compound, space group, system, method, remark, result, experiment
BaGa2Se4, Cccm, free carriers (electrons), r2SCAN+SOC, -, Seebeck coefficient at 900 K (doping 1e+18 per cm³) -517 μV/K; Seebeck coefficient at 900 K (doping 1e+19 per cm³) -322 μV/K; Seebeck coefficient at 900 K (doping 1e+20 per cm³) -150 μV/K, -
Cu3SbSe4, I-42m, -, r2SCAN, -, mean linear thermal expansion at 300 K 11.0 ppm/K; mean linear thermal expansion from 300 to 1000 K 11.8 ppm/K; fully quasi harmonic thermal expansion at 300 K 11.8 ppm/K; electrons part of thermal expansion 0.3 ppm/K; mean Gruneisen parameter at 300 K 1.19; thermal pressure at 300 K 2.1 MPa/K, linear thermal expansion coefficient = 12.4 10⁻⁶/K (300 K)
CsMgH3, Pmmn, -, r2SCAN, -, elastic constant (C44) 17.4 GPa; elastic constant (C55) 13.7 GPa; elastic constant (C66) 15.5 GPa, -
RbHS, P2_1/m, "+1.5% equibiaxial strain in (010), other strain components zero", r2SCAN, -, lowest optical phonon at the zone centre (negative if imaginary) 36.05 cm⁻¹; mean electronic relative permittivity 2.608; long-wavelength refractive index (mean over directions) 1.615, -
Ba2Si3O8, P21/c, "gap: HSE06, wavelength: 589, thickness: 500", "r2SCAN with independent particles and HSE06's gap, at 589 nm", -, "refractive index at 589 nm, if that lies below the direct gap 1.635; birefringence at 589 nm, if that lies below the direct gap 0.022", -
Ca3Pt7Al2, R-3m, -, r2SCAN, -, colour CIELAB (L*) 83; colour CIELAB (a*) -1; colour CIELAB (b*) 3; colour CIELAB (C*) 3, -
TlBrO4, Pnma, -, r2SCAN, -, nearest neighbours (Br–O) 1.62 Å; nearest neighbours (Tl–O) 2.94 Å, -
CaLaON, P4/mmm, free carriers (electrons), r2SCAN+SOC, "The undoped crystal's own electrons and holes change the coefficient by 10 μV/K or more up to 10¹⁹ per cm³ at 600 K and up to 10¹⁹ at 900 K, and the second set's often at heavier doping and lower temperature too. Those values hang on the gap, and on giving electrons and holes the same relaxation time. r2SCAN usually makes a gap too narrow. HSE06 gives these bands a gap of 0.90 eV", Seebeck coefficient at 900 K (doping 1e+18 per cm³) -86 μV/K; Seebeck coefficient at 900 K (doping 1e+19 per cm³) -170 μV/K; Seebeck coefficient at 900 K (doping 1e+20 per cm³) -198 μV/K; Seebeck coefficient at 900 K (doping 1e+21 per cm³) -92 μV/K, -
Rb2Bi2O5, P1, -, r2SCAN, -, distance to the next valence band 0.37 eV, -
LaMg15, P-6m2, -, r2SCAN, -, interband ε2 (3 eV) 4.4; interband ε2 (5 eV) 1.1, -
Sr2GaSiP, P2_1/m, "Ho at the Sr position (HoSr), 2e Wyckoff site, (x, y, z) = (0.23, 0.25, 0.96)", r2SCAN+rVV10 with HSE06 band edges, further charges may be stable; 4f levels left out, transition level above valence band (+1/0) 0.43 eV; transition level below conduction band (+1/0) 0.01 eV, -
orthorhombic LiGaSe2, -, -, HSE06, -, calculated least direct gap 3.26 eV, "band gap = 3.13 eV (295 K, optical transmittance)"
TbCd3, P63/mmc, -, r2SCAN, -, width of hyperbolic range 0.00 eV; mean interband ε2 from 800 to 2500 nm 48, -
K2Na2IrO4(10-2), P2_1/c, K termination above Na, r2SCAN, -, surface energy 0.45 J/m2, -
non-crystalline La0.4Hf0.33Al0.27O1.66, -, -, r2SCAN with HSE06's shift, a learned potential made the glass, calculated Tauc gap 5.554 eV; refractive index at 633 nm 1.977, -
La5Ag, P4/mmm, (110) plane strained biaxially by +2%, HSE12s, -, lowest optical phonon at the zone centre (negative if imaginary) 39.43 cm⁻¹, -
TaTe4I (2L), -, -, r2SCAN+rVV10, this method failed a lab check: work of separation, work of separation 0.281 J/m², -
PdPt3Ge2, Pmc2_1, "neutral Pd-on-Ge antisite defect (PdGe) (next to 4 Pd and 5 Pt), 24-atom cell, μi = μi(pure element)", r2SCAN, -, formation energy 2.05 eV, -
La5Sc4Ag4, I4/m, -, r2SCAN, -, plasma frequency 1.69 eV; rms Fermi velocity 1.99 ×10⁵ m/s; resistivity times mean free path 37.3 ×10⁻¹⁶ Ω m²; lowest plasma frequency 1.64 eV; highest plasma frequency 1.71 eV; resistivity times mean free path along best axis 36.8 ×10⁻¹⁶ Ω m², -
HfTiSbAs, P63mc, -, r2SCAN, -, volume 20.4 Å³/atom, -
Rb4Nb2Si8O23, P-1, -, r2SCAN, -, elastic constant (C45) -8.4 GPa; elastic constant (C46) -1.0 GPa; elastic constant (C56) 0.5 GPa, -
Y3Mg3RhCuGa, P-6, -, r2SCAN, -, nearest neighbours (Mg–Cu) 2.69 Å; nearest neighbours (Mg–Ga) 2.89 Å; nearest neighbours (Y–Rh) 2.92 Å, -
Fr2LiBr3, Cmcm, -, r2SCAN+SOC, -, valence spin splitting 0.00 meV; valence spin splitting coefficient α 0.00 eV Å; conduction spin splitting 0.00 meV; conduction spin splitting coefficient α 0.00 eV Å, -
Sc2TeS2, Immm, evaluated at temperature T = 300 K, r2SCAN+rVV10, -, frequency below which heat is carried (50%) 63 cm-1; frequency below which heat is carried (90%) 183 cm-1, -